Computed values

Within PET-OMAD-S (machine-learned potential), defect chalcopyrite cadmium indium selenide (CdIn2Se4) (#82) is found to have a lowest optical phonon at the zone centre (negative if imaginary) of 57.36 cm⁻¹, a mean linear thermal expansion coefficient at 300 K of 10.34 10⁻⁶/K, a mean Grüneisen parameter at 300 K of 0.626, a heat capacity at constant pressure at 300 K of 168.91 J/(mol K) and an entropy at 298.15 K of 292.60 J/(mol K).
Within PBEsol, WC-type molybdenum monocarbide (MoC) (pressure: 10 GPa) is found to have a lowest optical phonon at the zone centre (negative if imaginary) of 579.5 cm⁻¹, a mean linear thermal expansion coefficient at 300 K of 3.235 10⁻⁶/K, a thermal expansion coefficient across the c axis at 300 K of 3.356 10⁻⁶/K, a thermal expansion coefficient along the c axis at 300 K of 2.993 10⁻⁶/K, a mean Grüneisen parameter at 300 K of 1.417 and a heat capacity at constant pressure at 300 K of 33.88 J/(mol K). In experiments on MoC (hexagonal) at ambient pressure, the linear thermal expansion coefficient is 5.76 10⁻⁶/K. In experiments on MoC (phase not stated) at ambient pressure, the linear thermal expansion coefficient is 5.67 10⁻⁶/K (298 to 1273 K) and the heat capacity is 8.99 cal/(mol K) (298 K).
Within PBEsol, beta-SrBr2 (Fm-3m) is found to have a lowest optical phonon at the zone centre (negative if imaginary) of 107.6 cm⁻¹, a mean linear thermal expansion coefficient at 300 K of 24.75 10⁻⁶/K, a mean Grüneisen parameter at 300 K of 1.888, a heat capacity at constant pressure at 300 K of 76.56 J/(mol K) and an entropy at 298.15 K of 140.34 J/(mol K). In the lab, SrBr2 (P4/n) shows a heat capacity of 76.9 J/(mol K) (298.15 K) and a standard entropy of 135.1 J/(mol K) (298 K).
Within PBEsol, CuInTe2 (I-42d) is found to have a lowest optical phonon at the zone centre (negative if imaginary) of 49.18 cm⁻¹, a mean linear thermal expansion coefficient at 300 K of 7.710 10⁻⁶/K, a mean Grüneisen parameter at 300 K of 0.868, a heat capacity at constant pressure at 300 K of 97.28 J/(mol K) and an entropy at 298.15 K of 173.40 J/(mol K). Experimentally, it has a linear thermal expansion coefficient of 7.1 10⁻⁶/K and a standard entropy of 180.8 J/(mol K) (298 K, integrated from measured Cp, low-temperature calorimetry).
L12 Pd3Sc was studied in PBEsol, where its lowest optical phonon at the zone centre (negative if imaginary) equals 140.5 cm⁻¹, its mean linear thermal expansion coefficient at 300 K equals 11.13 10⁻⁶/K, its mean Grüneisen parameter at 300 K equals 2.152, its heat capacity at constant pressure at 300 K equals 98.84 J/(mol K) and its entropy at 298.15 K equals 138.76 J/(mol K).
tetragonal calcium tungsten oxide (CaWO4) was studied in PET-OMAD-S (machine-learned potential), where its lowest optical phonon at the zone centre (negative if imaginary) equals 72.18 cm⁻¹, its mean linear thermal expansion coefficient at 300 K equals 10.31 10⁻⁶/K, its mean Grüneisen parameter at 300 K equals 1.020, its heat capacity at constant pressure at 300 K equals 115.02 J/(mol K) and its entropy at 298.15 K equals 131.64 J/(mol K). In the lab, it shows a linear thermal expansion coefficient of 14.1 10⁻⁶/K (scheelite, polycrystal, 298 to 1123 K, dilatometry), a Grüneisen parameter of 1.177 (tetragonal, 293 K, Hill average of single-crystal elastic constants), a heat capacity of 27.9 cal/(mol K) (292 to 322 K, mean over range) and a standard entropy of 126.4 J/(mol K) (298.15 K, evaluated compilation).
Within PBEsol, Cu2ScSi2 (#139) is found to have a lowest optical phonon at the zone centre (negative if imaginary) of 139.7 cm⁻¹, a mean linear thermal expansion coefficient at 300 K of 11.25 10⁻⁶/K, a mean Grüneisen parameter at 300 K of 1.729, a heat capacity at constant pressure at 300 K of 113.15 J/(mol K) and an entropy at 298.15 K of 132.35 J/(mol K).
Within PBEsol, VTiC2 (#123) is found to have a lowest optical phonon at the zone centre (negative if imaginary) of 289.9 cm⁻¹, a mean linear thermal expansion coefficient at 300 K of 6.502 10⁻⁶/K, a thermal expansion coefficient across the c axis at 300 K of 6.845 10⁻⁶/K, a thermal expansion coefficient along the c axis at 300 K of 5.815 10⁻⁶/K, a mean Grüneisen parameter at 300 K of 1.850 and a heat capacity at constant pressure at 300 K of 70.32 J/(mol K).
lithium metasilicate (Li2SiO3) (#36) was studied in PET-OMAD-S (machine-learned potential), where its lowest optical phonon at the zone centre (negative if imaginary) equals 200.7 cm⁻¹, its mean linear thermal expansion coefficient at 300 K equals 12.57 10⁻⁶/K, its mean Grüneisen parameter at 300 K equals 1.024, its heat capacity at constant pressure at 300 K equals 101.10 J/(mol K) and its entropy at 298.15 K equals 80.64 J/(mol K). As measured, it has a linear thermal expansion coefficient of 11 10⁻⁶/K (293 to 873 K), a heat capacity of 24.04 cal/(mol K) (298 K) and a standard entropy of 80.33 J/(mol K).
Within PBEsol, Cu2Sb (P4/nmm) is found to have a lowest optical phonon at the zone centre (negative if imaginary) of 81.44 cm⁻¹, a mean linear thermal expansion coefficient at 300 K of 17.52 10⁻⁶/K, a mean Grüneisen parameter at 300 K of 2.241, a heat capacity at constant pressure at 300 K of 75.42 J/(mol K) and an entropy at 298.15 K of 118.11 J/(mol K). Measurements on it find a heat capacity of 76.6 J/(mol K) (298 K) and a standard entropy of 126.4 J/(mol K) (298 K).
Within PET-OMAD-S (machine-learned potential), rutile-type osmium dioxide (OsO2) is found to have a lowest optical phonon at the zone centre (negative if imaginary) of 154.0 cm⁻¹, a mean linear thermal expansion coefficient at 300 K of 2.385 10⁻⁶/K, a mean Grüneisen parameter at 300 K of 0.708, a heat capacity at constant pressure at 300 K of 54.21 J/(mol K) and an entropy at 298.15 K of 52.65 J/(mol K). In the lab, it shows a linear thermal expansion coefficient of 2.1 10⁻⁶/K (rutile, in the basal plane, 298 K), a heat capacity of 57.09 J/(mol K) (tetragonal, 298 K) and a standard entropy of 12.4 cal/(mol K) (298 K).
Ir3Nb (#221) was studied in PET-OMAD-S (machine-learned potential), where its lowest optical phonon at the zone centre (negative if imaginary) equals 136.4 cm⁻¹, its mean linear thermal expansion coefficient at 300 K equals 6.045 10⁻⁶/K, its mean Grüneisen parameter at 300 K equals 2.045, its heat capacity at constant pressure at 300 K equals 96.24 J/(mol K) and its entropy at 298.15 K equals 135.36 J/(mol K).
antifluorite Li2S (Fm-3m) was studied in PBEsol, where its lowest optical phonon at the zone centre (negative if imaginary) equals 337.9 cm⁻¹, its mean linear thermal expansion coefficient at 300 K equals 21.91 10⁻⁶/K, its mean Grüneisen parameter at 300 K equals 1.222, its heat capacity at constant pressure at 300 K equals 63.81 J/(mol K) and its entropy at 298.15 K equals 58.95 J/(mol K). Experimentally, Li2S (Fm-3m) has a standard entropy of 61 J/(mol K) (298 K).
PdRb2C2 (#164) was studied in PET-OMAD-S (machine-learned potential), where its lowest optical phonon at the zone centre (negative if imaginary) equals 31.91 cm⁻¹, its mean linear thermal expansion coefficient at 300 K equals 21.20 10⁻⁶/K, its thermal expansion coefficient across the c axis at 300 K equals 35.95 10⁻⁶/K, its thermal expansion coefficient along the c axis at 300 K equals -8.291 10⁻⁶/K, its mean Grüneisen parameter at 300 K equals 1.179 and its heat capacity at constant pressure at 300 K equals 108.40 J/(mol K).
Al3Ag (#221) was studied in PBEsol, where its lowest optical phonon at the zone centre (negative if imaginary) equals 96.94 cm⁻¹, its mean linear thermal expansion coefficient at 300 K equals 22.39 10⁻⁶/K, its mean Grüneisen parameter at 300 K equals 2.567, its heat capacity at constant pressure at 300 K equals 99.28 J/(mol K) and its entropy at 298.15 K equals 139.32 J/(mol K).
GaCr3 (#223) was studied in PBEsol, where its lowest optical phonon at the zone centre (negative if imaginary) equals 146.2 cm⁻¹, its mean linear thermal expansion coefficient at 300 K equals 7.535 10⁻⁶/K, its mean Grüneisen parameter at 300 K equals 1.694, its heat capacity at constant pressure at 300 K equals 91.24 J/(mol K) and its entropy at 298.15 K equals 94.16 J/(mol K).